Computed values

[PBEsol] HfZrZnIn (I4/mmm): DOS near EF (about ±0.2 eV) = 0.815 states/eV per atom
[HSE12s+SOC] CuLuGe (P6₃/mmc, No. 194), on the lattice of LuCuSi: DOS near EF (about ±0.2 eV) = 0.195 states/eV per atom
[PBEsol] Rh₂CrTe₄ (C2/m, No. 12), -2% biaxial strain in the (100) plane: DOS near EF (about ±0.2 eV) = 0.686 states/eV per atom, spin polarization near EF = -2.66 %, maximum spin magnetic moment on a single atom = 2.589 μ_B, strain energy Es = 6.490 meV atom⁻¹, avg. in-plane stress (+ = tension) = -2.288 GPa
[optB86b-vdW] HfRh2Zn (Pmmm), on the lattice of TaRh2Zn: DOS near EF (about ±0.2 eV) = 0.305 states/eV per atom, average vF = 5.993 10⁵ m/s
[LDA] NiPdTe₄ (P2/m, No. 10), +4.5% shear strain between [001] and [010]: DOS near EF (about ±0.2 eV) = 0.460 states/eV per atom, strain energy Es = 6.737 meV atom⁻¹, shear stress τ = 2.095 GPa
[AM05] GaAl (R3̄m, No. 166), -1% biaxial strain in the (0001) plane: DOS near EF (about ±0.2 eV) = 0.395 states/eV per atom, average vF = 14.10 10⁵ m/s
[TPSS] GaHf₂Sb₃ (P4̄m2, No. 115), at 6 GPa: DOS near EF (about ±0.2 eV) = 0.344 states/eV per atom
[HSEsol] Nb8Fe (Fmmm), (001) surface, 6.8 Å film: DOS near EF (about ±0.2 eV) = 0.773 states/eV per atom, spin polarization near EF = 2.42 %, maximum spin magnetic moment on a single atom = 2.946 μ_B
[LDA] AlAgZr₂ (P4/mmm, No. 123): DOS near EF (about ±0.2 eV) = 0.768 states/eV per atom, average vF = 4.025 10⁵ m/s
[PBEsol] Fe₂ZrSb (P6₃/mmc, No. 194) (remark: not the ground state): DOS near EF (about ±0.2 eV) = 0.876 states/eV per atom, spin polarization near EF = -22.63 %, shear modulus (VRH average) = 74.98 GPa, E_Hill = 193.8 GPa, elastic stiffness constant C11 = 269.1 GPa, elastic stiffness constant C12 = 111.2 GPa
[PBEsol] Mo₆NiTa₂ (C2/m, No. 12): DOS near EF (about ±0.2 eV) = 0.935 states/eV per atom
[BEEF-vdW] HfSTe (Aem2, No. 39): DOS near EF (about ±0.2 eV) = 0.191 states/eV per atom
[AM05] CuAg₂ (P4/nmm, No. 129): DOS near EF (about ±0.2 eV) = 0.280 states/eV per atom
[PBEsol] CaMg₃ (Fm3̄m, No. 225): DOS near EF (about ±0.2 eV) = 0.595 states/eV per atom, average vF = 6.292 10⁵ m/s, ħω_p (directional average) = 5.014 eV, (ρλ)_avg over directions = 14.15 10⁻¹⁶ Ω m²
[vdW-DF] Cu₃LaP₂ (P3̄m1, No. 164): DOS near EF (about ±0.2 eV) = 0.088 states/eV per atom
[PBEsol] AlCa₃N₃ (P4/mmm, No. 123), -1% uniaxial strain along [001]: DOS near EF (about ±0.2 eV) = 0.369 states/eV per atom, strain energy Es = 0.590 meV atom⁻¹, uniaxial tensile stress (negative in compression) = -1.263 GPa
[rSCAN] CGe₂Si₅ (P3m1, No. 156), +2.25% shear strain between [11-20] and [1-100]: DOS near EF (about ±0.2 eV) = 0.057 states/eV per atom
[r2SCAN] TiSc₂GeN (P4/mmm, No. 123) (remark: doubtful: a missing or small moment may come from starting with too little spin, or none): DOS near EF (about ±0.2 eV) = 0.841 states/eV per atom
[PBEsol] InCoSc₂ (P4/mmm, No. 123), (110) face, 4.5 Å film: DOS near EF (about ±0.2 eV) = 0.889 states/eV per atom, maximum spin magnetic moment on a single atom = 0.000 μ_B
[rVV10] MoReS₃Te (P3m1, No. 156), at 3 GPa: DOS near EF (about ±0.2 eV) = 0.380 states/eV per atom
[optB88-vdW] InB4N2Sb3 (R3m): DOS near EF (about ±0.2 eV) = 0.162 states/eV per atom
[LDA+SOC] GaNb₄C₂P (P6̄m2, No. 187), at 1.5 GPa: DOS near EF (about ±0.2 eV) = 0.374 states/eV per atom
[MS1] Pt₂Ti₂Sr (I4/mmm, No. 139): DOS near EF (about ±0.2 eV) = 0.647 states/eV per atom
[r2SCAN] Cu₃Co₅ (R3̄m, No. 166), +2.25% biaxial strain in the (0001) plane: DOS near EF (about ±0.2 eV) = 0.706 states/eV per atom, spin polarization near EF = -58.86 %, maximum spin magnetic moment on a single atom = 1.936 μ_B
[HSE06] A15 SnTa₃, -1.5% uniaxial strain along [111] (remark: doubtful: the k-mesh, or the interpolation on it, may be too coarse): DOS near EF (about ±0.2 eV) = 0.828 states/eV per atom
[HSE06] SnNbHf (I4/mmm, No. 139), (100) face, 6.0 Å film: DOS near EF (about ±0.2 eV) = 0.978 states/eV per atom
[PBEsol] ReWSeS₃, 2D form, -2% uniaxial strain along a shortest lattice vector: DOS near EF (about ±0.2 eV) = 0.392 states/eV per atom, strain energy Es = 4.460 meV atom⁻¹, uniaxial stress (tension positive) = -2.482 N/m
[PBEsol] FeZn2 (I4/mmm), (110) surface, 3.6 Å film: DOS near EF (about ±0.2 eV) = 0.425 states/eV per atom, maximum spin magnetic moment on a single atom = 2.448 μ_B
[PBEsol] Ni4Re (I4/m): DOS near EF (about ±0.2 eV) = 0.692 states/eV per atom
[PBEsol] Al₃FeSc₄ (P4/mmm, No. 123), +1.6% biaxial strain in the (001) plane: DOS near EF (about ±0.2 eV) = 0.390 states/eV per atom, avg. in-plane stress (+ = tension) = 1.640 GPa
[PBEsol] trimanganese dinitride (Mn₃N₂) (I4/mmm, No. 139): DOS near EF (about ±0.2 eV) = 0.708 states/eV per atom, spin polarization near EF = -32.50 %, maximum spin magnetic moment on a single atom = 2.719 μ_B; vs expt.: ordered moment 3.4 μB (for Mn, 11 K, neutron powder diffraction)
[PBEsol] CoRh₈ (I4/mmm, No. 139), (001) face, 5.6 Å film (remark: not the ground state; doubtful): DOS near EF (about ±0.2 eV) = 1.593 states/eV per atom